Computed values

tetragonal Al$_2$Ir$_2$Co$_2$MnTi (P$\bar{4}$m2) | r²SCAN | bulk modulus: 207 GPa
L12 InPt$_3$, uniaxial [111] strain of +1.5% | PET-OMAD-S (machine-learned potential) | E$_{strain}$: 2.272 meV atom⁻¹ | stress along the uniaxial loading direction (positive for tension): 3.077 GPa
rhombohedral Al$_5$P$_3$BiSb (R3m) | r²SCAN | D$_{calc}$: 3.824 g/cm^3 | average nearest-neighbor distance ⟨d$_{NN}$⟩: 2.455 angstrom | cell parameter a: 4.083 angstrom | c lattice constant: 50.42 angstrom | average Bi-site bond length (4 nearest neighbors): 2.650 angstrom
orthorhombic Ag$_5$PS$_4$Cl$_2$ (Amm2), p-type conduction | r²SCAN with spin–orbit coupling | thermoelectric power (TEP) at 600 K with doping of 1e+18 per cubic centimetre: 732 uV/K | thermoelectric power (TEP) at 600 K with doping of 1e+19 per cubic centimetre: 534 uV/K | thermoelectric power (TEP) at 600 K with doping of 1e+20 per cubic centimetre: 337 uV/K | thermoelectric power (TEP) at 600 K with doping of 1e+21 per cubic centimetre: 155 uV/K
monoclinic C$_{15}$H$_{14}$ClN$_5$O$_4$ (C2/c) | r²SCAN with spin–orbit coupling | valence-band spin-splitting energy: 0.00 meV | linear spin-splitting coefficient for holes: 0.00 eV Å | spin splitting Δ$_{CB}$: 0.00 meV | CB spin-splitting coefficient α: 0.00 eV Å
tetragonal NiCs$_3$F$_7$ (P4/mbm) | r²SCAN+U | largest phonon frequency in the Brillouin zone: 665 cm⁻¹ | maximum longitudinal phonon frequency at the Gamma point: 662 cm⁻¹ | average phonon frequency: 234 cm⁻¹ | T$_D$ derived from the average phonon frequency: 448 K | largest phonon DOS gap: 164 cm⁻¹ | zero-point vibrational energy: 43.5 meV atom⁻¹
orthorhombic AgNdBaS$_3$ (Cmcm) | r²SCAN+rVV10 | valence-band separation E$_{v1}$ − E$_{v2}$: 0.00 eV
MgPd4Sn2 (R-3m) | r²SCAN | volume per atom: 17.9 A^3/atom
tetragonal Hg$_4$CdSe$_2$Te$_3$ (I$\bar{4}$m2) | SG4 | modulus of rigidity (Hill average): 13.30 GPa | isotropic Young's modulus in the Voigt–Reuss–Hill (VRH) scheme: 36.29 GPa | elastic modulus C$_{11}$: 68.32 GPa | elastic modulus C$_{12}$: 26.84 GPa | elastic modulus C$_{13}$: 39.19 GPa | elastic modulus C$_{33}$: 53.37 GPa
monoclinic HgGd$_2$O$_4$ (C2/m) | HSE06 | calculated lowest direct bandgap: 3.91 eV | D$_{calc}$: 8.83 g/cm^3 | energy above the convex hull of competing phases: -28 meV atom⁻¹
monoclinic BNO$_4$ (P2$_1$) | r²SCAN+rVV10 | volume per atom: 11.6 A^3/atom
orthorhombic CuPtPS$_2$ (Cmc2$_1$) | r²SCAN | heat of formation: -0.56 eV/atom
orthorhombic Sn$_5$Ca$_3$ (Cmcm) | r²SCAN | imaginary part of the dielectric constant due to interband transitions at 0.5 eV: 43 | imaginary part of the dielectric constant due to interband transitions at 0.75 eV: 45 | imaginary part of the dielectric constant due to interband transitions at 1 eV: 33 | imaginary part of the dielectric constant due to interband transitions at 1.25 eV: 32 | imaginary part of the dielectric constant due to interband transitions at 1.5 eV: 32 | imaginary part of the dielectric constant due to interband transitions at 2 eV: 29
hexagonal Ni$_6$MgGe$_6$ (P6/mmm) | r²SCAN | elastic constant C$_{11}$: 220 GPa | elastic constant C$_{12}$: 101 GPa | elastic constant C$_{13}$: 98.8 GPa | elastic constant C$_{33}$: 339 GPa | elastic constant C$_{44}$: 44.6 GPa
trigonal Hf$_2$YN$_3$ (P$\bar{3}$m1), uniaxial [0001] strain of +2% | SevenNet-0 (machine-learned potential) (remark: without LO-TO splitting) | maximum zone-center phonon frequency (no LO-TO splitting): 413 cm⁻¹
AgAlTeSe (I212121), Sr on Ag's site | r²SCAN+rVV10 with HSE06 band edges | transition level ε(0/+) measured from the VBM: 2.04 eV | transition level ε(0/+) measured down from the CBM: 0.03 eV
NaSr2LaS4 (P2/m) | r²SCAN+rVV10 | calculated lowest direct bandgap: 2.08 eV
orthorhombic AlYbCsTe$_3$ (Cmcm) | r²SCAN+rVV10 | Al quadrupolar coupling constant C$_Q$ (absolute value): 7.16 MHz | highest-frequency Al NQR line: 1.97 MHz
cubic lanthanum manganite | HSE06 | largest magnitude of the magnetisation integrated over one Mn-centred atomic sphere: 3.45 μ_B; vs experiment: LaMnO3 (perovskite, Pnma): ordered moment = 3.9 μB (for Mn)
cubic lutetium dihydride | r²SCAN | median phonon energy weighted by contribution to the resistivity at 77 K: 15 meV
tetragonal Au$_2$BaSb$_2$ (P4/nmm) | r²SCAN+rVV10 | total DOS at the Fermi energy calculated with SOC: 0.41 per eV per atom
Fe5Co2Ni3 (C2/m) | r²SCAN | net magnetization: 2.08 Bohr magnetons per atom
monoclinic Pt$_5$Ni$_7$ (C2/m) | r²SCAN | heat of formation: -0.07 eV/atom
monoclinic Al$_7$Co$_2$Mn$_2$ (C2/m), Cu at infinite dilution | r²SCAN (remark: it replaces Co; with a chemical potential of -1.03 eV for the replaced atom) | ΔH$_{sol}$ (elemental solute reference): -0.62 eV
Ca2ZrPt4Ge3 (P-4m2) | r²SCAN | absorption cross section per particle volume (C$_{abs}$/V) for a small sphere immersed in water, 400 to 700 nm: 17 μm²/μm³ | absorption cross section per particle volume (C$_{abs}$/V) for a small sphere immersed in water, 700 to 1350 nm: 8.0 μm²/μm³
triclinic Al$_{13}$Mn$_2$ (P$\bar{1}$) | r²SCAN | volume per atom: 15.6 A^3/atom
triclinic TaY$_3$O$_7$ (P1) | r²SCAN | volume per atom: 13.6 A^3/atom; vs experiment: TaY3O7 (C2221): volume = 13.17 Å³/atom (diffraction)
monoclinic Pb$_2$BaO$_2$Te (P2$_1$/m) | r²SCAN+rVV10 | avg. Bader charge (Ba): 1.52 e | avg. Bader charge (Pb): 1.02 e | avg. Bader charge (O): -1.28 e | avg. Bader charge (Te): -1.00 e
monoclinic gallium(III) selenide, +3% (010) biaxial strain | LDA | volume per atom: 24.6 A^3/atom; vs experiment: unstrained Ga2Se3 (Cc): volume = 24.56 Å³/atom (diffraction)
tetragonal Pd$_9$HfSb$_2$ (P4/mmm) | r²SCAN | imaginary part of the dielectric constant due to interband transitions at 0.5 eV: 38 | imaginary part of the dielectric constant due to interband transitions at 0.75 eV: 48 | imaginary part of the dielectric constant due to interband transitions at 1 eV: 40 | imaginary part of the dielectric constant due to interband transitions at 1.25 eV: 32 | imaginary part of the dielectric constant due to interband transitions at 1.5 eV: 24 | imaginary part of the dielectric constant due to interband transitions at 2 eV: 31
ScGa2 (Imma) | r²SCAN | volume per atom: 17.7 A^3/atom; vs experiment: volume = 18.06 Å³/atom (diffraction)
BaTm2S4 (Pnma), (001) surface, ending in S over BaS, from the bulk band edges | r²SCAN+rVV10 (remark: 4f levels left out) | E$_{vac}$ − E$_{VBM}$: 5.76 eV